r2SCAN meta-GGA predicts that GdY2Mg3Pd2Ag [Amm2] has an atomic volume of 22.3 Å3/atom. In experiments on EuAgSb (P63/mmc), the volume is 27.03 Å³/atom (diffraction). r2SCAN+rVV10 gives EuAgSb [P63/mmc] an atomic volume of 26.4 Å3/atom. HSE06 hybrid DFT predicts that In3Se2S2 [C2/m] has an atomic volume of 24.0 Å3/atom. r2SCAN+D3(BJ) gives SiAs [R3m] an atomic volume of 22.6 Å3/atom. r2SCAN+rVV10 gives CsAlThTe4 [P21/m] an atomic volume of 37.7 Å3/atom. r2SCAN meta-GGA predicts that η-carbide Mo3Ni3C has an atomic volume of 11.8 Å3/atom. DFT (PBEsol) gives Zr6SnPb [Pm-3] an atomic volume of 21.7 Å3/atom. r2SCAN meta-GGA predicts that ordered Ga0.25In0.75As [P2/m] (1.5 GPa) has an atomic volume of 21.8 Å3/atom. r2SCAN meta-GGA predicts that Heusler Zr2TiAl has an atomic volume of 20.1 Å3/atom. r2SCAN meta-GGA predicts that a random alloy of CaZn3.7Pt1.3 [P6/mmm] has an atomic volume of 17.3 Å3/atom. r2SCAN meta-GGA predicts that VMoC [P31m] has an atomic volume of 11.6 Å3/atom. r2SCAN+rVV10 gives ordered Na0.5Li0.5Ga3SnP4 [P3m1] an atomic volume of 21.4 Å3/atom. r2SCAN+rVV10 predicts that La6RuBr10 [P-1] has an atomic volume of 32.9 Å3/atom. Measurements on LiIrAl2 (Fm-3m) find a volume of 13.54 Å³/atom (diffraction). r2SCAN meta-GGA predicts that LiIrAl2 [Fm-3m] has an atomic volume of 13.5 Å3/atom. DFT (PBEsol) predicts that MgHg6Se5Te2 [R3m] (-0.8% biaxial strain in the (0001) plane) has an atomic volume of 29.9 Å3/atom. r2SCAN meta-GGA predicts that ordered MgAu2Al0.5Ga0.5 [P-6m2] (superlattice, 2/2 stacking) has an atomic volume of 17.9 Å3/atom. TPSS gives Ta3NbHf2C6 [P3m1] an atomic volume of 11.6 Å3/atom. r2SCAN+rVV10 gives YZnCl5 [C2/c] an atomic volume of 26.4 Å3/atom. MS-PBEl predicts that CoCd [P6/mmm] (parallel (FM) spin order) has an atomic volume of 17.7 Å3/atom. r2SCAN meta-GGA predicts that FeCm4OS6 [P63mc] has an atomic volume of 20.4 Å3/atom. SCAN gives CrSnGe [I4mm] an atomic volume of 16.0 Å3/atom. r2SCAN+rVV10 gives La4BiSbTe2 [P2/m] an atomic volume of 34.7 Å3/atom. r2SCAN meta-GGA predicts that Mn2Fe3Pb [I41/amd] has an atomic volume of 14.9 Å3/atom. DFT (PBEsol) predicts that ordered ZnS0.4Se0.2Te0.4 [R3m] (+1% strain applied along the [1-100] axis) has an atomic volume of 23.3 Å3/atom. r2SCAN meta-GGA gives Ba4YSbO8 [Cmmm] an atomic volume of 17.1 Å3/atom. Experimentally, C3H7ClOSn (P21/c) has a volume of 11.52 Å³/atom (150 K, diffraction). r2SCAN+rVV10 predicts that C3H7ClOSn [P21/c] has an atomic volume of 11.0 Å3/atom. LAK predicts that RhPt2 [P-3m1] has an atomic volume of 15.6 Å3/atom. DFT (PBEsol) gives MgHfO3 [R-3] an atomic volume of 11.4 Å3/atom. Experimentally, Sb2O5 (C2/c) has a volume of 11.37 Å³/atom (diffraction). DFT (PBEsol) predicts that Sb2O5 [Pbam] has an atomic volume of 12.4 Å3/atom. r2SCAN+SOC gives MoVAl6 [P4/mmm] an atomic volume of 14.7 Å3/atom. r2SCAN meta-GGA gives L10 martensite Ni2FeGa an atomic volume of 11.7 Å3/atom. HISS gives AuCrO2 [P63/mmc] (remark: not the ground state) an atomic volume of 11.9 Å3/atom.